* S1 Si1 Zr1 (R-3m): r2SCAN calculated E_gap 0.00 eV; vs expt.: S1 Si1 Zr1 (tetragonal layered, P4/nmm): band gap = 0 eV (metallic, no gap)
* VOF3 (P42nm): HSE06+D3 formation energy -2.65 eV/atom
* Cs1 I6 Ta1 (R-3m): r2SCAN+rVV10 theoretical density 4.70 g/cm³, energy relative to competing phases 88 meV atom⁻¹, cohesive energy 3.02 eV/atom
* Al3 As1 P2 (P3m1): PBEsol cell volume per atom 21.3 A^3/atom